Computed values

1. WMoTe4 in Pmma, sheet, 1 layer: DFT-LDA theoretical direct band gap 1.008 eV
2. dinickel boride (Ni2B) in Fm-3m, no. 225: r²SCAN ΔE_f -0.25 eV/atom; vs measured: Ni2B (tetragonal, I4/mcm): formation enthalpy = -63.8 kJ/mol (298 K)
3. Sb2Se3, sheet, two layers, parallel, Se over Sb: optB88-vdW interlayer binding energy of the bilayer 0.339 J m-2
4. CsCl-type YAg: LAK theoretical band-gap energy 0.00 eV; vs measured: band gap = 0 eV (B2 (CsCl type), a metal, no gap)
5. GaB2N3 in Imm2, no. 44, ε_biax = +1.6% in the (001) plane: GGA-PBEsol theoretical direct band gap 3.019 eV
6. Nb in Im-3m, (001) surface, 16.5 Å film: rev-vdW-DF2 average DOS within approximately ±0.2 eV of the Fermi level 1.243 states/eV per atom
7. Mn3Fe3SiP2 in P-62m: r²SCAN largest local moment 3.18 μB, saturation magnetic polarisation J_s 1.51 T, absolute value of the spin polarization at E_F 31 %, E(lowest non-FM order) − E(FM) 59 meV per magnetic atom
8. Ba3V2S8 in R-3m: GGA-PBE density ρ 3.70 g/cm³, E_coh 4.61 eV/atom
9. LiNiAl5 in P4/mmm: linear response in PBEsol λ_ep 0.34
10. VMo3 in P4/mmm, no. 123: r²SCAN net spin moment 0.00 Bohr magnetons per atom
11. K2PdP2 in Cmcm, no. 63: r²SCAN cell volume per atom 26.4 Å³/atom; vs measured: volume = 26.05 Å³/atom (diffraction)
12. Rb2CdO2 in Pbcn, no. 60: r²SCAN cell volume per atom 21.2 Å³/atom
13. LaMgHg in P-62m, no. 189: r²SCAN density ρ 7.42 g/cm³, E_coh 2.52 eV/atom, density of states at the Fermi level 0.777 per eV per atom
14. CaC4O4 in I41/amd: r²SCAN net spin moment 0.00 Bohr magnetons per atom
15. HfTaC in P3m1, no. 156: r²SCAN softest optical mode frequency at q = 0 (negative if unstable) 107.9 1/cm
16. B2 cobalt monoaluminide, pressurized to 10 GPa: PW91 average DOS within approximately ±0.2 eV of the Fermi level 0.404 states/eV per atom, ⟨v_F⟩ 3.288 10⁵ m/s
17. K2S in Fm-3m, at 2 GPa: PBEsol on HSE06 bands + spin-orbit coupling isotropically averaged electron mobility μ_e at 300 K 61.90 cm²/(V s)
18. GaSn8Ge in I-4: PBEsol, Reuss's bound at 300 K bulk modulus in the Reuss approximation at 300 K calculated with the PBEsol functional 42.6 GPa
19. Ba3OsON4 in P63mc, no. 186: r²SCAN net spin moment 0.00 Bohr magnetons per atom
20. HfZrCSi in P4/mmm, no. 123: r²SCAN softest optical mode frequency at q = 0 (negative if unstable) 13.14 1/cm
21. BaMg2Sb2 in P-3m1: GGA-PBE hole effective mass (harmonic mean over directions) 0.233 m₀
22. In6Se3Te2S in Cm, no. 8, 2D slab, 2 monolayers: PBEsol+D3 (remark: doubtful: it includes the strain energy of another functional's geometry) cleaving energy 0.33 J m-2
23. Cs7BiTe in Amm2, no. 38: r2SCAN+rVV10 exfoliation energy normalised by in-plane area 14.3 meV/Å^2
24. Tl2ZrS3 in P21/m, no. 11: r²SCAN electron density-of-states effective mass 2.93 m₀, minimum directional electron effective mass 0.51 m₀, electron effective mass in the heaviest direction 26.81 m₀, energy separation to the next conduction band at the CBM 0.24 eV, hole DOS mass 0.65 m₀, hole effective mass in the lightest direction 0.19 m₀
25. wurtzite zinc monoxide: r2SCAN, of the electrons alone, at long wavelengths refractive index 2.091, optical birefringence 0.015; vs measured: refractive index = 2 (visible), size of the birefringence = 0.016 (zincite, at 589 nm, natural crystal, 99.63% ZnO)
26. rock-salt yttrium monoantimonide, at the lattice parameters of LaSb: GGA-PBEsol (remark: without LO-TO splitting) highest phonon wavenumber at q = 0 (without LO–TO splitting) 117 1/cm
27. AgHg2AuO4 in P-1, no. 2: vdW-DF3-opt2 cell volume per atom 15.3 Å³/atom
28. Mg19Al6O28 in R-3m, no. 166: r2SCANh ΔE_f -3.06 eV/atom
29. Pt2Si in I4/mmm, at 8 GPa: GGA-PBEsol ρ_0λ within the basal plane 17.08 10⁻¹⁶ Ω m², ρ_0λ along c 6.062 10⁻¹⁶ Ω m²
30. IrPtNi2Si4 in Pm, no. 6, neutral point defect Ni_i, supercell size: 32 atoms: GGA-PBEsol average DOS within approximately ±0.4 eV of the Fermi level 0.262 states/eV per atom
31. InGaSTe, sheet, two layers, turned 180°, S over Te: r2SCAN+D3(BJ)-ATM interlayer binding energy of the bilayer 0.122 J m-2
32. DyPd3Be2 in P6/mmm, no. 191: r²SCAN cell volume per atom 14.8 Å³/atom